Compound & Space group & Case & Functional & Remark & Result & lab value \\
\hline
hexagonal ErGdH2Br4 & No. 187 & - & r2SCAN+rVV10 & - & nearest neighbours (Er–H) 2.20 Å; nearest neighbours (Gd–H) 2.20 Å; nearest neighbours (Er–Br) 2.89 Å; nearest neighbours (Gd–Br) 2.93 Å & - \\
interface between Er and AlSb(001) & - & - & r2SCAN with HSE06 band edges & this method failed a lab check: a barrier's change between two contacts on one III–V crystal; this method failed a lab check: a barrier's change between two nitrides or other such compounds on Si or Ge; 4f levels left out & electron barrier 0.51 eV; hole barrier 1.06 eV & - \\
orthorhombic Co2Cr & No. 63 & - & r2SCAN & - & lattice constant a 2.458 Å; lattice constant b 12.78 Å; lattice constant c 3.931 Å; density 9.135 g/cm³; mean distance to the nearest neighbour 2.422 Å; shortest distance from Cr to its first shell of neighbours 2.424 Å & - \\
LaAuO & R-3m & (11-20) surface, 8.1 Å film & SCAN+rVV10 & - & surface electron affinity 2.80 eV & - \\
cubic cadmium monoxide & No. 225 & - & HSE06 & - & volume 13.0 Å³/atom & volume 12.94 Å³/atom (diffraction) \\
HfZn2Ga & P4/mmm & - & r2SCAN & - & elastic constant (C11) 211 GPa; elastic constant (C12) 80.4 GPa; elastic constant (C13) 71.1 GPa; elastic constant (C33) 194 GPa; elastic constant (C44) 83.4 GPa; elastic constant (C66) 92.5 GPa & - \\
cubic Mn-I boracite (Mn3B7O13I) & - & - & r2SCAN+U & - & energy above hull 0.0 meV/atom; density 4.09 g/cm³; formation energy with spin-orbit coupling -2.489 eV/atom & - \\
orthorhombic AlMgSiP3(310) surface & No. 21 & - & r2SCAN & may be polar & surface energy 0.95 J/m2 & - \\
ScAlO3 & P21/m & +1.5% biaxial strain in the (100) plane & r2SCAN & - & lowest optical phonon at the zone centre (negative if imaginary) 126.0 cm⁻¹; mean electronic relative permittivity 3.327; long-wavelength refractive index (mean over directions) 1.824 & - \\
C16H32CoN2O16P4 & P-1 & - & r2SCAN+rVV10 & - & electrons per atom (filled shells, N 2p) 3.9; band centre from the valence band top (filled shells, N 2p) -8.62 eV; electrons per atom (filled shells, H 1s) 0.5; band centre from the valence band top (filled shells, H 1s) -6.78 eV; electrons per atom (filled shells, Co 3d) 7.2; band centre from the valence band top (filled shells, Co 3d) -1.79 eV & - \\
LiCu3 & Pm-3m & +3.6% shear strain between [110] and [001] & WC & doubtful & density of states within about 0.2 eV of the Fermi level 0.342 states/eV per atom; mean Fermi velocity 7.281 10⁵ m/s & - \\
Cu2O3 & Fdd2 & - & r2SCAN with spin–orbit coupling & The undoped crystal's own electrons and holes change the coefficient by 10 μV/K or more up to 10¹⁸ per cm³ at 300 K, up to 10²⁰ at 600 K and up to 10²¹ at 900 K, and the second set's often at heavier doping and lower temperature too. Those values, of which some even have their sign reversed, hang on the gap, and on giving electrons and holes the same relaxation time. r2SCAN usually makes a gap too narrow. HSE06 gives these bands a gap of 1.52 eV; The holes are so heavy that they may hop rather than move in bands, which the calculation assumes & undoped conductivity over relaxation time (c, 300 K) 0.0061 ×10¹⁸ per Ω m s; undoped conductivity over relaxation time (c, 600 K) 0.78 ×10¹⁸ per Ω m s; undoped conductivity over relaxation time (c, 900 K) 4.2 ×10¹⁸ per Ω m s & - \\
monoclinic AlGa2Te3 & No. 12 & - & r2SCAN and r2SCAN+rVV10 & - & electronic permittivity 8.10; ionic permittivity 1.82; refractive index 2.85; birefringence 0.319; reflectance below the gap 0.230; electronic polarisability 31.0 Å³ per formula unit & - \\
monoclinic CuAs3O8 & No. 12 & conduction electrons & HSE06 with spin–orbit coupling & - & Seebeck coefficient at 300 K (doping 1e+18 per cm³) -448 μV/K; Seebeck coefficient at 300 K (doping 1e+19 per cm³) -254 μV/K; Seebeck coefficient at 300 K (doping 1e+20 per cm³) -89 μV/K; Seebeck coefficient at 300 K (doping 1e+21 per cm³) -19 μV/K & - \\
cubic Co21Ge2B6 & No. 225 & - & r2SCAN & - & mean linear thermal expansion (100 K) 6.3 ppm/K; mean linear thermal expansion (200 K) 10.6 ppm/K; mean linear thermal expansion (300 K) 12.3 ppm/K; mean linear thermal expansion (400 K) 13.1 ppm/K; mean linear thermal expansion (500 K) 13.6 ppm/K; mean linear thermal expansion (700 K) 14.1 ppm/K & - \\
tetragonal ordered CdSe0.8Te0.2 & No. 82 & neutral cadmium-site vacancy (next to 4 Se), 30-atom supercell, referenced to the pure elements & HSE06 & doubtful: it includes the strain energy of another functional's geometry & defect formation energy 4.39 eV & - \\